Measured properties

Lu3Se4O12F (P63, 40 atoms per cell, 273 K, diffraction) | measured | conventional cell volume 597.7 Å³, or 14.94 Å³ per atom
SnSb (cubic B1, Fm-3m, Z = 4) | measured | conventional cell volume 231.7 Å³, or 28.96 Å³ per atom
HoInAu2 (Heusler type, Fm-3m, Z = 4, 298 K, cubic cell doubled relative to CsCl cell) | measured | conventional cell volume 324.2 Å³, or 20.27 Å³ per atom
BaCeC2O6F (R-3m, hexagonal axes, 66 atoms per cell, diffraction) | measured | conventional cell volume 856.8 Å³, or 12.98 Å³ per atom
Ba2MnTeO6 (Fm-3m, Z = 4, 2 K, diffraction) | measured | conventional cell volume 552.7 Å³, or 13.82 Å³ per atom
SiC (β, cubic, F-43m, 8 atoms per cell) | measured | conventional cell volume 82.32 Å³, or 10.29 Å³ per atom
HgCr2Se4 (spinel, Fd-3m, 56 atoms per cell, 298 K) | measured | conventional cell volume 1243 Å³, or 22.20 Å³ per atom
KCl (Fm-3m, 8 atoms per cell, diffraction) | measured | conventional cell volume 247.5 Å³, or 30.94 Å³ per atom
Cs2NaCoF6 (R-3m, hexagonal axes, 60 atoms per cell, powder, X-ray diffraction) | measured | conventional cell volume 1019 Å³, or 16.99 Å³ per atom
Y2Re3Si5 (Sc2Fe3Si5 type, P4/mnc, 40 atoms per cell) | measured | conventional cell volume 655 Å³, or 16.37 Å³ per atom
Cd5Au3 (I4/mcm, Z = 4, diffraction) | measured | conventional cell volume 616 Å³, or 19.25 Å³ per atom
PrMo16O44 (R-3, hexagonal axes, 183 atoms per cell, 293 K, diffraction) | measured | conventional cell volume 2759 Å³, or 15.08 Å³ per atom
Mn3O4 (hausmannite, I41/amd, 28 atoms per cell) | measured | conventional cell volume 314.4 Å³, or 11.23 Å³ per atom
WBe2 (hexagonal, P63/mmc, Z = 4) | measured | conventional cell volume 124.9 Å³, or 10.41 Å³ per atom
KReO4 (I41/a, 24 atoms per cell, diffraction) | measured | conventional cell volume 406.1 Å³, or 16.92 Å³ per atom
TiN (Fm-3m, Z = 4, 293 K) | measured | conventional cell volume 76.17 Å³, or 9.52 Å³ per atom